First-principles data

Formula; Space group; Case; Theory; Remark; Result; observed
Cr9 Mn3 S16; R3m; -; DFT-r2SCAN; -; density of states at the Fermi level 0.14 per eV per atom; -
LiNbO3-type PbZnO₃; -; -; r2SCAN + SOC; The undoped crystal's own electrons and holes change the coefficient by 10 μV/K or more up to 10¹⁹ per cm³ at 300 K, up to 10²⁰ at 600 K and up to 10²¹ at 900 K, and the second set's often at heavier doping and lower temperature too. Those values, of which some even have their sign reversed, hang on the gap, and on giving electrons and holes the same relaxation time. r2SCAN usually makes a gap too narrow. HSE06 gives these bands a gap of 1.19 eV; "thermoelectric power of the undoped crystal at room temperature with density-of-states scattering -325 μV/K; thermoelectric power of the undoped crystal at 600 K with density-of-states scattering -150 μV/K; thermoelectric power of the undoped crystal at 900 K with density-of-states scattering -103 μV/K"; -
Os2 Si3; Pbcn; -; r2SCAN0; -; volume 14 Å3/atom; volume 13.74 Å³/atom (diffraction)
I1 Sb1 Se1; Pnma; positive charge carriers (holes); HSE06 + SOC; -; "maximum power factor divided by relaxation time at room temperature 22 ×10¹⁰ W/(m K² s); maximum power factor divided by relaxation time at 600 K 35 ×10¹⁰ W/(m K² s); maximum power factor divided by relaxation time at 900 K 45 ×10¹⁰ W/(m K² s)"; -
MnCO3; P2/c; at 600 K; r2SCAN+U; -; "phononic part of the thermal conductivity for heat flow along the crystallographic a axis 2.3 W/(m K); LTC along the b-axis 2.1 W/(m K); c-axis phonon thermal conductivity k_ph 2.1 W/(m K)"; -
Ba1 H2 O4 Sn2; P2₁/m; positive charge carriers (holes); r2SCAN + SOC; -; "Seebeck coefficient at 600 K and a carrier concentration of 1e+18 cm⁻³ 677 μV/K; Seebeck coefficient at 600 K and a carrier concentration of 1e+19 cm⁻³ 479 μV/K; Seebeck coefficient at 600 K and a carrier concentration of 1e+20 cm⁻³ 282 μV/K; Seebeck coefficient at 600 K and a carrier concentration of 1e+21 cm⁻³ 98 μV/K"; -
Ga3 Nb1 Ti2; Cmmm; -; DFT-r2SCAN; -; "Nb NQCC (absolute value) 35.3 MHz; maximum niobium nuclear quadrupole resonance (NQR) frequency 5.88 MHz"; -
(100)-oriented Fe1 Ir2 Rh1 surface; I4/mmm; 3.8 Å film; TM; -; "mean density of states in a window of roughly ±0.2 eV centred on E_F 1.375 states/eV per atom; spin polarization near E_F -11.81 %; largest local spin magnetic moment μ_spin 3.029 μB"; -
Co1 Ir1 Nb1 Ru1; Pmmm; at 4.5 GPa; DFT-HSE06; -; volume 13 Å3/atom; -
Ir2 Ta3 V3; R32; -; DFT-r2SCAN; -; bulk resistivity times mean free path along the axis where the product is largest 16.2 ×10⁻¹⁶ Ω m²; -
C₂₇H₂₈AsI₂PPd; P1; -; r2SCAN + SOC; -; r2SCAN band gap with spin-orbit coupling 2.10 eV; -
Sr3Pd7Al2; R-3m; -; DFT-r2SCAN; -; density of states at the Fermi level 0.35 per eV per atom; -
Ge2 Pd3 Si1 Ti3; P-62m; -; DFT (LDA); -; mean density of states in a window of roughly ±0.2 eV centred on E_F 0.541 states/eV per atom; -
Al1 Cu1 Mg3 Y3 Zn1; P-6; neutral aluminum antisite on the magnesium site, 27-atom cell; DFT-HSE06; -; mean density of states in a window of roughly ±0.4 eV centred on E_F 0.502 states/eV per atom; -
Hf1 Mg2 Sc5; I4/mmm; -; DFT-r2SCAN; -; "reflectance dip wavelength 740 nm; dip reflectance 52 %"; -
S3 Ti1 V1; R-3; -; DFT-HSE06; -; computed bandgap 1.0 eV; -
Cr1 P4 V3; Pm; +1% biaxial strain in the (001) plane; PET-MAD-S 1.6 (machine-learned potential); -; volume 13 Å3/atom; -
C₂₀H₂₆N₁₀O₁₄; P-1; -; r2SCAN+rVV10; -; effective mass of electrons 11.00 m0; -
MnPt(110)/TlInS₂(10-10) interface; -; -; r2SCAN+rVV10; -; "minimum atom–atom distance between film and substrate 2.39 Å; interface dipole potential step ΔV -0.510 eV"; -
Al1 Ba2 In3 Zn4; P-4m2; -; DFT-r2SCAN; -; "interband ε_2 at 3 eV 13; interband ε_2 at 5 eV 4.6"; -
As3 Nb5; Pnma; -; DFT-r2SCAN; -; bulk resistivity times mean free path along the axis where the product is largest 40.1 ×10⁻¹⁶ Ω m²; -
Pt2S3; R-3m; -; HSE06 + SOC; -; "a-axis Seebeck coefficient α_a (undoped, T = 300 K) 5 μV/K; a-axis Seebeck coefficient α_a (undoped, T = 600 K) 10 μV/K; a-axis Seebeck coefficient α_a (undoped, T = 900 K) 15 μV/K"; -
Mg3 O8 V2; Cmce; arsenic substituting for magnesium (site 1 of 2), 1 in 6; DFT-PBEsol; -; "cell length a 6.129 Å; b-axis lattice constant 11.47 Å; c 8.379 Å; average bond length at the dopant site (6 nearest neighbors) 2.154 Å; per-atom volume change ΔV/V_0 2.793 %"; -
2H-LiNbS2; P63/mmc; at 600 K; DFT-r2SCAN; -; "median v_g (heat carriers, highest-κ direction) 2.9 km s⁻¹; median phonon scattering time for heat-carrying modes in the direction of best heat conduction 5.1 ps"; -